{"formula": "Ag2 Ge1 S4 Sn1", "sg": "Pmn21", "xc": "r2SCAN with spin–orbit coupling", "undoped conductivity over relaxation time (a, 900 K) [×10¹⁸ per Ω m s]": 0.00091, "undoped conductivity over relaxation time (b, 900 K) [×10¹⁸ per Ω m s]": 0.00015, "undoped conductivity over relaxation time (c, 900 K) [×10¹⁸ per Ω m s]": 0.00019}
{"formula": "K3HgMn2Cl9", "sg": "P-3m1", "xc": "r2SCAN+U+rVV10", "electron density of states mass [m_e]": 0.38, "effective density of conduction states at 300 K [per cm³]": 6e+18, "distance to the next conduction band of its spin [eV]": 2.35, "hole mass [m_e]": 3.3, "hole density of states mass [m_e]": 9.8, "effective density of valence states at 300 K [per cm³]": 7.6e+20}
{"formula": "Ag6 Ge1 Mn1 S8", "sg": "F-43m", "xc": "DFT (r2SCAN)", "magnetisation [T]": 0.049, "spin polarisation at Fermi level [%]": 50}
{"formula": "In1 La2 Li1 S5", "sg": "Cmc21", "xc": "DFT (r2SCAN)", "energy above hull [meV/atom]": 31, "cohesive energy [eV/atom]": 4.83, "density [g/cm³]": 4.63}
{"formula": "Au1 La4 Ru2", "sg": "Cc", "xc": "DFT (r2SCAN)", "states at the Fermi level [per eV per atom]": 0.61}
{"formula": "KSbS2", "sg": "C2/c", "xc": "DFT (r2SCAN)", "lowest optical phonon at the zone centre (negative if imaginary) [cm⁻¹]": 50.36, "mean lattice thermal conductivity at 300 K [W/(m K)]": 1.335, "mean lattice thermal conductivity at 300 K with a single isotope of each element [W/(m K)]": 1.339, "experiment": "thermal conductivity 1.58 W/(m K) (300 K)"}
{"formula": "PdAg2S", "sg": "Cmcm", "xc": "DFT (r2SCAN)", "remark": "metallic, and in good metals electrons carry most of the heat", "bulk over shear modulus": 5.50, "longitudinal sound speed [km/s]": 3.52, "transverse sound speed [km/s]": 1.35, "mean sound speed [km/s]": 1.53, "Debye temperature [K]": 176, "minimum lattice thermal conductivity [W/(m K)]": 0.52}
{"formula": "K2 Se6 U1 Y2", "sg": "C2/m", "xc": "r2SCAN+rVV10", "hole mass (along b) [m_e]": 9.0, "hole mass (along a) [m_e]": 11}
{"formula": "Sb1 Sn1 Te2", "sg": "P4/mmm", "xc": "r2SCAN+rVV10", "density [g/cm³]": 6.60}
{"formula": "Al3 Cu8", "sg": "C2/m", "xc": "hybrid DFT (HSE06)", "density of states within about 0.4 eV of the Fermi level [states/eV per atom]": 0.219}
{"formula": "ordered YSn0.5Si0.5", "sg": "Amm2", "xc": "DFT (r2SCAN)", "colour CIELAB (L*)": 71, "colour CIELAB (a*)": -3, "colour CIELAB (b*)": -3, "colour CIELAB (C*)": 4}
{"formula": "spinel Y2MgS4", "case": "substitutional F on the S site (F_S)", "xc": "hybrid DFT (HSE06)", "remark": "further charges may be stable", "transition level above valence band (+1/0) [eV]": 2.74, "transition level below conduction band (+1/0) [eV]": 0.04}
{"formula": "RuSi4P4", "sg": "P1", "xc": "r2SCAN with spin–orbit coupling", "undoped Seebeck coefficient (900 K) [μV/K]": -429}
{"formula": "Cs2NaYbCl6", "sg": "Fm-3m", "xc": "r2SCAN+rVV10", "volume [Å³/atom]": 29.3}
{"formula": "Na1 P1 Sr1", "sg": "P-62m", "xc": "r2SCAN+rVV10", "bulk over shear modulus": 1.30, "longitudinal sound speed [km/s]": 5.23, "transverse sound speed [km/s]": 3.22, "mean sound speed [km/s]": 3.55, "Debye temperature [K]": 362, "minimum lattice thermal conductivity [W/(m K)]": 0.76}
{"formula": "Ba2Mg6CuZn", "sg": "Fm-3m", "xc": "DFT (r2SCAN)", "interband ε2 (0.5 eV)": 16, "interband ε2 (0.75 eV)": 17, "interband ε2 (1 eV)": 25, "interband ε2 (1.25 eV)": 32, "interband ε2 (1.5 eV)": 26, "interband ε2 (2 eV)": 20}
{"formula": "C13H22N2O", "sg": "P-1", "xc": "r2SCAN+rVV10", "energy above hull [meV/atom]": 78, "cohesive energy [eV/atom]": 4.52, "density [g/cm³]": 1.28}
{"formula": "Ga2 Ge1 Mg1 N4", "sg": "Pmn21", "xc": "hybrid DFT (HSE06)", "calculated least direct gap [eV]": 3.64, "density [g/cm³]": 5.27, "energy above competing phases [meV/atom]": 3}
{"formula": "Ca1 F6 Ni1", "sg": "R-3", "xc": "G0W0+BSE", "energy of the lowest bright exciton [eV]": 3.046}
{"formula": "Ba1 Mo1 O3", "sg": "Cm", "case": "(001) surface plane, Mo-terminated, with BaO3 beneath, from the bulk band edges", "xc": "r2SCAN+U", "surface ionization energy [eV]": 5.00}
{"formula": "Hf2 N3 Na1", "sg": "P-3m1", "xc": "BLYP", "remark": "without LO-TO splitting", "highest zone-center phonon frequency [cm-1]": 617}
{"formula": "double perovskite Cs2NaSmCl6", "xc": "r2SCAN+rVV10", "volume [Å³/atom]": 31.0}
{"formula": "Cr1 Er1 O4", "sg": "I4122", "xc": "r2SCAN+U", "field gradient Vzz (Cr) [×10²¹ V/m²]": 10.7, "field gradient's asymmetry (Cr)": 0.36, "quadrupole coupling size (Cr) [MHz]": 38.8, "highest NQR line (Cr) [MHz]": 19.8, "field gradient Vzz (O) [×10²¹ V/m²]": -4.20, "field gradient's asymmetry (O)": 0.99}
{"formula": "NiAl (110) deposited on YF3 (010)", "xc": "r2SCAN+rVV10", "remark": "this method failed a lab check: a work of adhesion's change between two substrates", "work of separation [J/m²]": 0.36, "work of adhesion (at most twice the metal's surface energy) [J/m²]": 0.36, "contact angle [degrees]": 145}
{"formula": "Ga1 Ti2", "sg": "P63/mmc", "case": "geometry: r2SCAN", "xc": "RPA", "remark": "from hcp Ti", "formation energy [eV/atom]": -0.38, "experiment": "formation enthalpy -117 kJ/mol (powder, 298 K, direct synthesis calorimetry)"}
{"formula": "Ag1 Cu2 Se4 Ta1", "sg": "P-42m", "case": "T = 600 K", "xc": "r2SCAN+rVV10", "lattice thermal conductivity [W/(m K)]": 1.7, "isotopically pure lattice thermal conductivity [W/(m K)]": 1.8, "lattice thermal conductivity in 100 nm grains [W/(m K)]": 1.1, "lattice thermal diffusivity [mm²/s]": 1.0, "isochoric heat capacity [MJ/(m³ K)]": 1.69, "heat capacity weighted anharmonic linewidth percent of frequency": 4.8}
{"formula": "Cu1 Ga7 La2", "sg": "P4mm", "xc": "DFT (r2SCAN)", "permittivity at 633 nm (ε1)": -3.7, "permittivity at 633 nm (ε2)": 29}
{"formula": "BaAlO2(O2)", "sg": "C2221", "xc": "DFT (r2SCAN)", "volume [Å³/atom]": 14.3}
{"formula": "amorphous Hf53Al27Si20 oxide", "xc": "r2SCAN+rVV10", "remark": "a learned potential made the glass", "Cahill-Pohl minimum thermal conductivity at 300 K [W/(m K)]": 0.97, "Cahill-Pohl minimum thermal conductivity at high temperature [W/(m K)]": 1.1, "longitudinal speed of sound [km/s]": 5.01, "transverse speed of sound [km/s]": 2.68}
{"formula": "B1 Ba1 Bi1 S4", "sg": "C2/m", "case": "p-type conduction", "xc": "r2SCAN with spin–orbit coupling", "Seebeck coefficient at 300 K (doping 1e+18 per cm³) [μV/K]": 536, "Seebeck coefficient at 300 K (doping 1e+19 per cm³) [μV/K]": 339, "Seebeck coefficient at 300 K (doping 1e+20 per cm³) [μV/K]": 160, "Seebeck coefficient at 300 K (doping 1e+21 per cm³) [μV/K]": 44}
{"formula": "BaPd2S4", "sg": "P21/m", "case": "neutral Pd vacancy, site 2e at 0.52 0.25 0.01, Pd-rich", "xc": "DFT (r2SCAN)", "formation energy [eV]": 2.50}
{"formula": "Ag6AuGa", "sg": "P4/mmm", "xc": "DFT (r2SCAN)", "states at the Fermi level [per eV per atom]": 0.25}